{"formula": "Sr2LaTaO6", "sg": "P21/c", "case": "electrons", "xc": "r2SCAN+SOC", "peak thermoelectric power factor per relaxation time at 300 K [×10¹⁰ W/(m K² s)]": 14, "peak thermoelectric power factor per relaxation time at 600 K [×10¹⁰ W/(m K² s)]": 33, "peak thermoelectric power factor per relaxation time at 900 K [×10¹⁰ W/(m K² s)]": 46}
{"formula": "Hg2SnS2Br2", "sg": "P21/c", "case": "(10-2) surface, ending in S over Hg, S and Sn, from the bulk band edges", "xc": "r2SCAN+rVV10", "surface ionisation energy [eV]": 5.55}
{"formula": "orthorhombic BaPtBi3", "sg": "Pmn21", "xc": "r2SCAN+rVV10", "single-crystal elastic constant C44 [GPa]": 19.6, "single-crystal elastic constant C55 [GPa]": 9.8, "single-crystal elastic constant C66 [GPa]": 9.8}
{"formula": "I-42d CdSnP2(100) on P-4m2 AlGaAs2(001) [zincblende (100)], fit 4", "xc": "r2SCAN+rVV10 with HSE06 band edges", "remark": "not checked against measurements", "Ev(CdSnP2) - Ev(AlGaAs2) [eV]": -0.17, "Ec(CdSnP2) - Ec(AlGaAs2) [eV]": -0.72}
{"formula": "monoclinic PdSnP", "sg": "P21/c", "xc": "DFT (r2SCAN)", "imaginary dielectric function ε2 (interband only) at 0.5 eV": 30, "imaginary dielectric function ε2 (interband only) at 0.75 eV": 33, "imaginary dielectric function ε2 (interband only) at 1 eV": 28, "imaginary dielectric function ε2 (interband only) at 1.25 eV": 23, "imaginary dielectric function ε2 (interband only) at 1.5 eV": 24, "imaginary dielectric function ε2 (interband only) at 2 eV": 27}
{"formula": "Sc6CuAuIn4", "sg": "I4/mmm", "xc": "DFT (r2SCAN)", "lowest optical phonon frequency at Γ (imaginary shown as negative) [cm⁻¹]": -29.66}
{"formula": "zinc blende ZnS", "case": "complex formed by aluminum incorporated on the zinc sublattice and a vacant zinc site", "xc": "hybrid DFT (HSE06)", "remark": "the host may rearrange around Al_Zn–v_Zn(+1); the host may rearrange around v_Zn(+1)", "complex binding energy (EF at the VBM, energy released on pairing) [eV]": 0.18}
{"formula": "monoclinic Rb2K3BaBr6", "sg": "C2/m", "xc": "r2SCAN+rVV10", "resistivity × MFP, worst axis [×10⁻¹⁶ Ω m²]": 139}
{"formula": "PrMg2(100) with a ScAl3(100) overlayer", "xc": "r2SCAN+rVV10", "ideal work of separation [J/m^2]": 2.06, "shortest interatomic distance across the interface [Å]": 2.88, "Φ(ScAl3) − Φ(PrMg2) [eV]": 1.41}
{"formula": "Y2Ir3Al", "sg": "R-3m", "xc": "DFT (r2SCAN)", "magnetization M [Bohr magnetons per atom]": 0.00}
{"formula": "rhombohedral In4GaAs4Bi", "sg": "R3m", "xc": "PET-OMAD-S (machine-learned potential)", "lowest optical phonon frequency at Γ (imaginary shown as negative) [cm⁻¹]": 25.49}
{"formula": "monoclinic tribasic copper chloride", "sg": "C2/m", "xc": "r2SCAN+U", "hull distance [meV atom⁻¹]": 0.0, "mass density [g/cm^3]": 3.76, "experiment": "Cu2(OH)3Cl (atacamite, Pnma): density 3.8 g/cm³ (specific gravity, rounded)"}
{"formula": "Li2SrSnS4", "sg": "I-42m", "xc": "DFT (r2SCAN)", "calculated direct band gap [eV]": 2.98, "calculated electronic band gap Eg with SOC included [eV]": 2.99, "experiment": "band gap 3.1 eV (powder, optical absorption edge), band gap 3.1 eV (tetragonal)"}
{"formula": "tetragonal AcIrSbO", "sg": "P4/nmm", "xc": "DFT (r2SCAN)", "unscreened free-electron (Drude) plasma energy [eV]": 3.02, "smallest principal value of unscreened ħω_p [eV]": 0.83, "lowest plasmon excitation energy [eV]": 12.15, "threshold photon energy ħω_ib for interband absorption [eV]": 0.37, "αs (opaque sample) [%]": 63, "VLT (10 nm film) [%]": 41}
{"formula": "monoclinic Y5B2", "sg": "P21/c", "xc": "DFT (r2SCAN)", "remark": "the magnetic order is undecided", "maximum magnetic moment on an individual atom [Bohr magnetons]": 0.33, "magnetization [T]": 0.00, "absolute spin polarisation at the Fermi level [%]": 0.00, "energy advantage of parallel spin alignment over the best alternative arrangement [meV per magnetic atom]": -2}
{"formula": "cubic TlCu3S3", "sg": "Pm-3n", "xc": "DFT (r2SCAN)", "imaginary dielectric function ε2 (interband only) at 3 eV": 3.4, "imaginary dielectric function ε2 (interband only) at 5 eV": 6.4}